Q: What does r²SCAN give for Sc3Co2Si2 in Pbcm?
A: The average volume per atom is 16.1 A^3/atom.

Task: estimate the r2SCAN+rVV10 with HSE06 band edges result for cubic Si (110) with a cubic CsF (100) overlayer, coincidence cell 2.
Answer: valence band offset of the film with respect to the substrate -3.20 eV and conduction band offset of the film with respect to the substrate 3.03 eV

Q: What does HSE06 give for K₂MnF₂Cl₄ in I4/mmm?
A: The enthalpy of formation is -1.91 eV/atom.

Q: What does HSE06 give for Ba₂ZrSnO₆ in Fm3̄m?
A: The calculated direct band gap is 5.918 eV.
In the lab, BaZr0.5Sn0.5O3 (alloy, Pm-3m) shows a band gap of 4.2 eV (UV-vis diffuse reflectance at room temperature).